## CsReCl6 (space group R-3m)
r²SCAN results
formation energy: -1.20 eV atom⁻¹

## CsRb4Cl5 (space group Immm)
r²SCAN results
formation energy: -2.23 eV atom⁻¹

## CoRuAu2Al3 (space group Cmcm), no spin
r²SCAN results
formation energy: -0.51 eV atom⁻¹

## Nd3Rh7Sb4 (space group C2/m)
r²SCAN results
formation energy: -0.81 eV atom⁻¹

## FeV4O12 (space group P1)
r²SCAN+U results
formation energy: -2.05 eV atom⁻¹

## Cu3Ag (space group P6_3/mmc)
r²SCAN results
formation energy: 0.10 eV atom⁻¹

## Sn2Ge3Se2Te3 (space group R3m)
r²SCAN+rVV10 results
formation energy: -0.17 eV atom⁻¹

## Cr3Mg4Al4 (space group Cm)
PET-OMat-S (machine-learned potential) results
formation energy: 0.15 eV atom⁻¹

## Ba8InGe2 (space group C2/m)
r²SCAN results
formation energy: -0.42 eV atom⁻¹

## Mg2CdZnSe4 (space group Amm2)
PET-OMAD-S (machine-learned potential) results
formation energy: -0.90 eV atom⁻¹

## ScMg15Cu16As16H (space group Pm), no spin
r²SCAN results
formation energy: -0.42 eV atom⁻¹

## B20 PtAl
r²SCAN results
formation energy: -1.11 eV atom⁻¹
experiment: formation enthalpy = -199.9 kJ/mol (quoted from the de Boer and Pretorius compilations)

## silicon dioxide (space group Pm-3m)
r²SCAN results
formation energy: -3.00 eV atom⁻¹
experiment: SiO2 (amorphous, glass): formation enthalpy = -903.49 kJ/mol

## BaAuAgGe2 (space group I-4m2)
r²SCAN results
formation energy: -0.45 eV atom⁻¹

## MnCo2Sn (space group I4/mmm)
PBEsol results
remark: not the ground state
formation energy: -0.05 eV atom⁻¹
experiment: MnCo2Sn (Fm-3m): formation enthalpy = -62.41 kJ/mol (powder, 298 K, high-temperature direct synthesis calorimetry)

## FeIr3 (space group P6_3/mmc)
r²SCAN results
formation energy: -0.07 eV atom⁻¹

## AgPbSeF (space group P4/nmm)
HSE06 results
remark: doubtful: it includes the strain energy of another functional's geometry
formation energy: -1.11 eV atom⁻¹

## calciotantite (CaTa4O11)
r²SCAN results
formation energy: -3.22 eV atom⁻¹

## K4Eu2UGe4O16 (space group P-1)
r²SCAN results
formation energy: -2.42 eV atom⁻¹

## Ta2FeCo3 (space group R-3m)
r²SCAN results
formation energy: -0.10 eV atom⁻¹

## C9H13CuN4S4 (space group P-1)
r²SCAN+rVV10 results
formation energy: 0.00 eV atom⁻¹

## ZrTi2Pt2NiGe3 (space group P1), P1 order with 50% unlike pairs
r²SCAN+rVV10 results
remark: doubtful: it includes the strain energy of another functional's geometry
formation energy: -0.91 eV atom⁻¹

## 2H-CrS2 (space group P63/mmc)
rev-vdW-DF2 results
formation energy: -0.83 eV atom⁻¹

## Ca3SbBrCl2 (space group P4/mmm)
PET-OMAD-S (machine-learned potential) results
formation energy: -1.86 eV atom⁻¹